1. LiFe3Ni3SiP3 (#187): DFT-r2SCAN bulk elastic modulus 148 GPa
2. Sr2CaAg (#99): SevenNet-0 (machine-learned potential) bulk elastic modulus 20 GPa
3. cubic Sc2O3: PBEsol, Reuss's bound at 300 K, on the crystal relaxed again in that bulk elastic modulus 172 GPa; vs lab value: bulk modulus = 198 GPa (single crystal, equation of state)
4. FeIr3 (#44): DFT-r2SCAN bulk elastic modulus 311 GPa
5. ZrTiCo (#62): DFT-r2SCAN bulk elastic modulus 139 GPa
6. ScAsTe (#129): DFT-r2SCAN bulk elastic modulus 67 GPa
7. K2HgTe (#225): r²SCAN+rVV10 bulk elastic modulus 19 GPa
8. NbRu2Al3 (#123): DFT-r2SCAN bulk elastic modulus 189 GPa
9. AgCuZnGeTe4 (I-4): r²SCAN+rVV10 bulk elastic modulus 53 GPa
10. BiCu7O12 (#204): r²SCAN+U bulk elastic modulus 201 GPa
11. MgPtZn3 (#11): DFT-r2SCAN bulk elastic modulus 90 GPa
12. ScNbRh2Bi2 (#31): DFT-r2SCAN bulk elastic modulus 129 GPa
13. CsSH (I4/m): r²SCAN+rVV10 bulk elastic modulus 18 GPa
14. AgZnSb (#39): DFT-r2SCAN bulk elastic modulus 59 GPa
15. In2Nb3S6 (#155): r²SCAN+rVV10 bulk elastic modulus 37 GPa
16. TiNi2Si2 (I4/mmm): DFT-PBEsol bulk elastic modulus 181 GPa